First-principles data

Ga₆CaTe₁₀ (space group C2, monoclinic)
functional: r2SCAN+rVV10
B0: 23 GPa
expt.: Ga6CaTe10 (filled beta-Mn type, Ga6CaTe10 type, R32): bulk modulus = 19.8 GPa (ceramic, 298 K, ultrasonic)

Pb2ZrTiO6 (space group R3m), holes
functional: r2SCAN + SOC
Seebeck coefficient α for a doping density of 1e+18/cm³ at 600 K: 656 μV K⁻¹
Seebeck coefficient α for a doping density of 1e+19/cm³ at 600 K: 458 μV K⁻¹
Seebeck coefficient α for a doping density of 1e+20/cm³ at 600 K: 263 μV K⁻¹
Seebeck coefficient α for a doping density of 1e+21/cm³ at 600 K: 96 μV K⁻¹

Pt₃MoP₅ (space group Pca2₁, orthorhombic)
functional: r2SCAN+rVV10
ρ_calc: 10.00 g cm⁻³
decomposition energy ΔEd (compound minus competing phases): 118 meV/atom
atomisation energy per atom: 5.29 eV atom⁻¹
D(EF): 0.19 per eV per atom

Ga₂Si₂O₇ (space group P2₁/c, monoclinic)
functional: r2SCAN
max. principal κL (300 K, BTE, r2SCAN): 11.51 W/mK

SnHfCu (space group P6₃mc, hexagonal)
functional: TM
calculated Eg: 0.0 eV

SnCdCu₂Te₃S (space group Cm, monoclinic)
functional: r2SCAN+rVV10
remark: without LO-TO splitting
highest Γ-point phonon frequency: 295 cm⁻¹

M-NbYO₄
functional: HSE06
calculated lowest direct band-gap energy E_dir: 5.382 eV
expt.: optical gap = 4.4 eV (luminescence excitation spectrum)

Lu2CCl2 (space group R-3m), at 3 GPa
functional: r2SCAN+D4
me*: 0.50 m_e

ScY₃O₆ (space group R3̄, rhombohedral)
functional: r2SCAN+rVV10
B0: 159 GPa

Nb₂CoLaN₄ (space group Cmcm, orthorhombic)
functional: r2SCAN
electric field gradient Vzz at La: -12.1 ×10²¹ V/m²
EFG asymmetry parameter η at the La site: 0.60
La NQCC (absolute value): 60.3 MHz
highest-frequency La NQR line: 12.4 MHz
electric field gradient Vzz at Co: 3.58 ×10²¹ V/m²
EFG asymmetry parameter η at the Co site: 0.77

Al₀.₉₅Si₀.₀₅O₁.₃₀₇N₀.₁₄₅ glass
functional: r2SCAN+rVV10
remark: a learned potential made the glass
volumetric mass density: 3.110 g cm⁻³
E-modulus: 160.276 GPa
average cation coordination: 4.476
average distance between bonded atoms: 1.813 Å
E_form: -2.988 eV atom⁻¹

VNaRb₂I₆ (space group C2/m, monoclinic)
functional: r2SCAN+U+rVV10
formation energy per atom: -1.2 eV atom⁻¹

BiLa₄Sb₂Se (space group P2/m, monoclinic)
functional: r2SCAN+rVV10
stiffness coefficient c44: 50.5 GPa
stiffness coefficient c55: 50.7 GPa
stiffness coefficient c66: 35.7 GPa
stiffness coefficient c15: -21.0 GPa
stiffness coefficient c25: 20.1 GPa
stiffness coefficient c35: -0.3 GPa

SnPtSe₄ (space group P2/m, monoclinic)
functional: r2SCAN+rVV10
energy cost of exfoliation per unit area (ΔE_exf): 20.3 meV Å⁻²
energy per atom required to isolate a layer from the bulk: 84 meV/atom
E_exf (lower-energy stacking): 21.7 meV Å⁻²

CrBa₃O₆ (space group C2/m, monoclinic)
functional: HSE06
calculated Eg: 1.6 eV

MgEuBaTe₃ (space group Cmcm, orthorhombic)
functional: r2SCAN+rVV10
Eu spin moment magnitude (with SOC): 6.86 μB
spin contribution to the total magnetic moment with SOC: 6.98 μB per formula unit

ZrTe₅ (space group Cm, monoclinic)
functional: r2SCAN+rVV10
stiffness coefficient c46: 0.3 GPa

Ba2La2ZnW2O12 (space group R-3)
functional: r2SCAN
B0: 114 GPa

BiLa₂As (space group P4/mmm, tetragonal), at 0.5 gigapascals
functional: r2SCAN
calculated Eg: 0.0 eV

Ni₄PdAuFe₂ (space group P4/mmm, tetragonal)
functional: PBEsol+DMFT
largest paramagnetic-state d-shell local moment at long times: 2.724 μB
max. d-shell μ_inst: 2.878 μB

VO (space group Pmmn, orthorhombic)
functional: r2SCAN+U
average linear thermal expansion coefficient at 300 K: 8.4 ppm/K
average linear CTE (300–1000 K): 10.2 ppm/K
direction-averaged linear thermal expansivity at 300 K from a full quasi-harmonic calculation: 8.7 ppm/K
mean Gruneisen coefficient γ(300 K): 1.35
thermal pressure coefficient γV at 300 K: 4.4 MPa/K
ΔVZP/V_static: 0.87 % of volume

ULu₂Ba₃O₉ (space group P3̄m1, trigonal)
functional: r2SCAN
average Ba Bader charge: 1.59 e
average Lu Bader charge: 2.16 e
average U Bader charge: 2.93 e
average O Bader charge: -1.34 e

Ga₂CuIr₄Ni (space group P4/mmm, tetragonal)
functional: r2SCAN
shortest Ir–Ga distance: 2.57 Å
shortest Ni–Ir distance: 2.57 Å
shortest Ir–Cu distance: 2.59 Å

alpha″-Fe₈N, (001)-oriented surface, top layer half a layer of Fe, then Fe
functional: r2SCAN
vacuum work function: 3.7 eV